DFT results

VASP (PBEsol with hybrid band edges) predicts that Ge, doped with 10^20.21 cm⁻³ B and 10^15 cm⁻³ C, grown at 450 °C (remark: an upper limit) has a log10 of the compensating charge concentration in cm⁻³ of 12.
r2SCAN gives ScTa₄N₅ [I4/m] a magnetic moment per atom of 0.00 μ_B/atom.
r2SCAN predicts that UAsS [P4/nmm] (remark: the magnetic order is undecided) has a largest atom-resolved magnetic moment of 2.39 μB, a net magnetization of 0.49 T, a modulus of the electron spin polarization P(E_F) of 72 % and an energy of the lowest non-ferromagnetic order relative to the ferromagnetic state of 1 meV per magnetic atom. Experimentally, it has an ordered moment of 1.2 μB (ZrSiS type, for U) and a saturation moment per atom of 0.39 μB (4.2 K, spontaneous moment from easy-axis magnetisation).
r2SCAN predicts that NpCoB₄ [P4/mmm] has a largest atom-resolved magnetic moment of 3.20 μB and a modulus of the electron spin polarization P(E_F) of 12 %.
HSE06 gives GeSi₂O₆ [C2] a computed minimum direct energy gap of 6.55 eV.
r2SCAN+U predicts that CuV2O6 [Pm] has a largest atom-resolved magnetic moment of 0.62 μB, a net magnetization of 0.00 T and an energy of the lowest non-ferromagnetic order relative to the ferromagnetic state of -52 meV per magnetic atom. As measured, CuV2O6 (P-1) has an ordered moment of 0.72 μB (for Cu, assuming one of two possible magnetic structures, extrapolated to 0 K, by neutron diffraction, on a powder).
PBE gives GaInBP₃ [P3m1] a computed VBM–CBM gap of 0.16 eV.
r2SCAN gives ordered MgZr₀.₅Ti₀.₅O₃ [R3] a volume per atom of 10.9 Å^3/atom.
PET-OMAD-S (machine-learned potential) gives Au [Fm-3m] (at 12 GPa) a longitudinal wave speed c_L in a polycrystal of 3.586 km/s, a polycrystalline transverse sound velocity of 1.203 km/s and a Debye temperature from elastic constants of 162.0 K. In experiments on Au (Fm-3m) at ambient pressure, the longitudinal speed of sound is 3240 m/s (293 K, hard-drawn) and the transverse speed of sound is 1200 m/s, or 1.2 km/s (293 K, hard-drawn). In experiments on Au (fcc, Fm-3m) at ambient pressure, the Debye temperature is 165 K.
r2SCAN gives Li₆Mg₂Si₃ [Immm] a ρ_calc of 1.60 g/cm3, a cohesion energy of 2.66 eV/atom and a DOS at E_F of 0.344 per eV per atom.
LDA gives ordered In₀.₅Ga₀.₅N [R3m] (+2.4% uniaxial strain along [0001]) a strain energy of 6.773 meV/atom and a uniaxial stress (+ tensile, − compressive) of 6.861 GPa.
r2SCAN+rVV10 gives ZrSe₂S [P2₁/m] a sliding energy barrier of 2.51 meV Å⁻² and a sliding barrier ΔE_slide (larger value if there are two inequivalent gaps) of 2.51 meV Å⁻².
GW (G0W0@PBE) predicts that 3C-SiC [F-43m] has a computed VBM–CBM gap of 2.22 eV. Measurements on SiC (F-43m) find a band gap of 2.3 eV (3C, indirect).
VASP (PBEsol with hybrid band edges) predicts that CuBr containing 10^15.1 Li atoms/cm³, grown at 280 °C and anion richness 0.86 (0 = anion-poor, 1 = anion-rich) (remark: a lower limit) has a log10 of the solubility limit in cm⁻³ of 21.50.
r2SCAN gives CaAu₂Si₂ [I4/mmm] a computed VBM–CBM gap of 0.00 eV.
PBEsol gives zinc-blende GaP [F-43m] (-1.6% biaxial strain in the (001) plane) a B_0 of 92 GPa. In the lab, unstrained GaP (F-43m) shows a bulk modulus of 91.43 GPa.
PET-OMat-S (machine-learned potential) gives β1-Cu3Al [Fm-3m] (+0.8% biaxial strain in the (001) plane) a strain energy of 0.190 meV/atom and a mean in-plane stress σ_∥ (positive = tensile) of 0.348 GPa.
r2SCAN+rVV10 predicts that the (010) surface of LaMg2Pd [Cmcm] has a surface energy γ of 1.09 J/m^2.
r2SCAN+rVV10 predicts that CaZn₂Al₂ [I4/mmm] has a magnetic moment per atom of 0.00 μ_B/atom.
r2SCAN gives hexagonal magnesium diboride a mean linear thermal expansion coefficient at 300 K within the full quasi-harmonic approximation (r2SCAN) of 8.8 10⁻⁶/K and a r2SCAN phonon-mode CTE compensation ratio −α_neg/α_pos at 300 K of 0.0 %. Experiment gives it a linear thermal expansion coefficient of 8.1 10⁻⁶/K.
PET-OMat, Reuss's bound at 300 K (on a structure that the potential relaxed and DFT didn't) gives LiScNi2H6 [Fm-3m] a MLIP-predicted bulk modulus (Reuss average) at 300 K of 101 GPa.
r2SCAN predicts that ditantalum silicide [I4/mcm] (at 12 GPa) has a ρ_0 × λ (∥ c) of 15.13 10⁻¹⁶ Ω m².
r2SCAN+rVV10 predicts that BaTcO₃Cl₃ [P31c] has a volume per atom of 23.2 Å^3/atom.
PBE gives the (101̄0) surface of NiZnSn₂ [P3̄m1] (7.2 Å film) (remark: doubtful: it includes the strain energy of another functional's geometry) a surface energy γ of 0.79 J/m^2.
r2SCAN+rVV10 predicts that RhTeI [C2/m] has an exfoliation energy normalised by in-plane area of 18.0 meV Å⁻².
PBEsol gives ThB2 [P6/mmm] a formation energy of -0.50 eV/atom.
MACE-MPA-0 (machine-learned potential) predicts that NiCuAl [P3m1] has an isotropic shear modulus μ (Hill approximation) of 48.40 GPa, a Hill-averaged Young's modulus of 129.3 GPa, an elastic stiffness constant C11 of 197.9 GPa, an elastic stiffness constant C12 of 89.94 GPa, an elastic stiffness constant C13 of 86.65 GPa and an elastic stiffness constant C33 of 264.6 GPa.
r2SCAN gives Na3FeAgH6 [R-3m] a volume per atom of 12.3 Å^3/atom.
learned potential, on a structure that it relaxed and DFT didn't gives the (001) surface of CaIr₂Si₂ [I4/mmm] a H adsorption energy from a machine-learned potential (geometry optimized with that potential, not DFT) of -0.31 eV.
PBEsol predicts that scheelite-type calcium molybdate [I4₁/a] has a B_0 of 82 GPa. When it is measured, the bulk modulus is 81.92 GPa (293 K, adiabatic, Hill average from single-crystal elastic constants).
the RPA on formation and cohesion (on PBE's orbitals) gives Sc2NH3 [P-3m1] a formation energy E_f at the RPA level of -1.00 eV/atom and a cohesive energy in the random-phase approximation of 4.20 eV/atom.
r2SCAN gives RbPbLu₄Te₄ [P3̄m1] a G of 26 GPa and a Young's modulus (Y) of 65 GPa.